Calculated properties

1. Y₂Ni₄In₃ in Cmce: DFT (r2SCAN) formation enthalpy -0.4 eV per atom
2. CsRb₂As in Fm3̄m: PBEsol+D3(BJ) formation enthalpy -0.4 eV per atom
3. ordered Sn₁.₅Ge₃.₅Pb in Cm: rev-vdW-DF2 formation enthalpy 0.2 eV per atom
4. ilmenite-type manganese metatitanate: DFT-PBEsol formation enthalpy -2.4 eV per atom [lab value: formation enthalpy = -1355.6 kJ/mol (298 K)]
5. Zr₂Al₃ in Fdd2: r²SCAN+rVV10 formation enthalpy -0.6 eV per atom [lab value: formation enthalpy = -298 kJ/mol (orthorhombic Al3Zr2 type (oF40), 298 K, solution calorimetry in liquid Al)]
6. Ce₂Fe₆Be₁₁ in R3̄m: DFT (r2SCAN) formation enthalpy 0.0 eV per atom
7. SrPtSi in P2₁3: DFT (r2SCAN) formation enthalpy -1.1 eV per atom
8. BaMgAl₃ in I4̄m2: PET-OMAD-S (machine-learned potential) formation enthalpy -0.2 eV per atom
9. Na2PuZr2Se6 in C2/m: r²SCAN+rVV10 formation enthalpy -1.6 eV per atom
10. Co₇Al₃ in C2/m: DFT (r2SCAN) formation enthalpy -0.3 eV per atom
11. Ti₃OsSi₃ in Cmcm: DFT (r2SCAN) formation enthalpy -0.7 eV per atom
12. Sr3Ce(CO3)3(PO4) in R3m: r²SCAN+U formation enthalpy -2.8 eV per atom